Computed values

| Crystal | Space group | System | Functional | Remark | Result | lab value |
|---|---|---|---|---|---|---|
| K2Ag2SnSe4 | P2/c, monoclinic | - | r2SCAN+rVV10 | - | Vzz(Ag) -7.22 ×10²¹ V/m²; (Vxx − Vyy)/Vzz at the Ag site 0.86; Vzz(Sn) -4.12 ×10²¹ V/m²; (Vxx − Vyy)/Vzz at the Sn site 0.39 | - |
| ScAlF6 | Fm-3m, cubic | conduction electrons | r2SCAN with spin–orbit coupling | The electrons are so heavy that they may hop rather than move in bands, which the calculation assumes | absolute Seebeck coefficient S(T = 900 K) at doping level N = 1e+18 cm⁻³ -925 μV/K; absolute Seebeck coefficient S(T = 900 K) at doping level N = 1e+19 cm⁻³ -726 μV/K; absolute Seebeck coefficient S(T = 900 K) at doping level N = 1e+20 cm⁻³ -528 μV/K; absolute Seebeck coefficient S(T = 900 K) at doping level N = 1e+21 cm⁻³ -328 μV/K | - |
| Be2PN3 | Cc, monoclinic | - | HSE | - | computed E_gap 4.96 eV | - |
| SrPtBi2 | Cmmm, orthorhombic | - | GGA-PBEsol | - | lowest optical-branch frequency at the BZ center (negative for an imaginary mode) 53.26 cm^-1 | - |
| lead germanate (Pb5Ge3O11) | P3, trigonal | - | revTPSS | - | isotropic shear modulus 19.7 GPa; isotropic Young's modulus 49.5 GPa; ν_iso 0.255; single-crystal elastic constant C11 59.3 GPa; single-crystal elastic constant C12 23.4 GPa; single-crystal elastic constant C13 14.7 GPa | shear modulus 23.91 GPa (trigonal, single crystal, 298 K, Hill average of single-crystal constants, adiabatic, resonance), Poisson's ratio 0.249 (trigonal, single crystal, 298 K, Hill average of single-crystal constants, adiabatic, ultrasonic pulse), C11 67.8 GPa (298 K, ultrasonic pulse superposition), C12 25.2 GPa (298 K, ultrasonic pulse superposition), C13 18.9 GPa (298 K, ultrasonic) |
| BaSiO3 | R-3m | - | r2SCAN shifted to the HSE06 gap | - | no(589 nm) 1.90; real part of the refractive index for E ∥ c at 589 nm 1.88 | BaSiO3 (P212121): refractive index 1.67; BaSiO3 (amorphous): refractive index 1.646 (at 589 nm) |
| AgMnF4 | I41md | - | r2SCAN+U | - | saturation magnetization 0.54 T | - |
| Sr5GeBi2 | Pnma, orthorhombic | - | r2SCAN shifted to the HSE06 gap with spin–orbit coupling | - | long-wavelength index of refraction 3.57; electronic part of the relative permittivity (εel) 12.7; refractive index at a wavelength of 589 nm 3.69; zero-frequency electronic birefringence Δn(0) 0.034; birefringence at a wavelength of 589 nm 0.188; E_onset (direct absorption, α = 1/μm) 0.56 eV | - |
| VCrRh | P4/nmm | - | r2SCAN with spin–orbit coupling | - | orbital contribution to the V magnetic moment with spins oriented along the c axis -0.002 μB; orbital magnetic moment of rhodium with spins along the a axis -0.009 μB | - |
| BaCF | C2/m, monoclinic | - | GGA-PBEsol | - | atomic volume 20.8 Å3/atom | - |
| KGe2Te4 | Cm, monoclinic | - | r2SCAN+rVV10 | - | energy above the convex hull 20 meV atom⁻¹; cohesive energy 3.07 eV/atom; density ρ 4.62 g/cm³; formation energy with SOC -0.341 eV/atom | - |
| RbTl2TaTe4 | I222, orthorhombic | - | HSE | - | computed Eg (with SOC) 0.00 eV | - |
| Ag2PdIrF8 | P-1 | - | r²SCAN | - | bulk modulus 35 GPa | - |
| Ba4GaNb3O12 | Im-3m, cubic | - | r²SCAN | - | elastic shear modulus 90.1 GPa; E-modulus 231 GPa; Poisson's ratio 0.28; density ρ 6.69 g/cm³; bulk modulus 175 GPa; universal anisotropy index A^U 0.06 | - |
| alpha-beryllium iodide | Ibam, orthorhombic | Fe_Be, in equilibrium with the host's decomposition products | r2SCAN+rVV10 with HSE06 band edges | - | formation energy in the +1 charge state with the Fermi level at the valence band maximum 1.04 eV; formation energy in the 0 charge state with the Fermi level at the valence band maximum 1.92 eV; formation energy in the -1 charge state with the Fermi level at the valence band maximum 5.23 eV; formation energy in the -2 charge state with the Fermi level at the valence band maximum 10.55 eV | - |
| MgV2O5 | Cmcm | +2.4% uniaxial strain along [001], other dimensions held | GGA-PBEsol | doubtful | electron effective mass m* 2.26 m0 | - |
| SrCd2 | Imma | - | r²SCAN | - | elastic shear modulus 15.3 GPa; E-modulus 40.2 GPa; Poisson's ratio 0.31; density ρ 5.96 g/cm³; bulk modulus 35.5 GPa; universal anisotropy index A^U 0.85 | - |
| Cr8GaGe3C4 | P-6m2, hexagonal | - | r²SCAN | - | magnetic moment 0.09 μB per atom | - |
| Ba3NiSn2O9 | P-3m1, trigonal | evaluated at temperature T = 300 K | r2SCAN+U | - | ω at 50% κph accumulation 61 cm^-1; ω at 90% κph accumulation 218 cm^-1 | - |
| Rb2MoOCl5 | I4mm, tetragonal | - | DD-r2SCANH | - | max. atomic spin moment ms 0.942 μB | - |
| La4Cu3Sb8 | I-42m, tetragonal | - | r²SCAN | - | elastic shear modulus 33 GPa; E-modulus 85 GPa | - |
| CoBr2·4H2O | P21/c, monoclinic | - | r2SCAN+U+rVV10 | - | atomic volume 11.3 Å3/atom | - |
| Zr3C2S | P63/mmc | - | MACE-MPA-0 (machine-learned potential) | - | Voigt–Reuss–Hill shear modulus 133.2 GPa; VRH-averaged elastic modulus E 326.4 GPa; single-crystal elastic constant C11 377.7 GPa; single-crystal elastic constant C12 109.0 GPa; single-crystal elastic constant C13 115.7 GPa; single-crystal elastic constant C33 347.8 GPa | - |
| Zr2MnAu | P4/mmm | - | r²SCAN | - | Fermi-level density of states g(EF) in the presence of SOC 0.62 per eV per atom | - |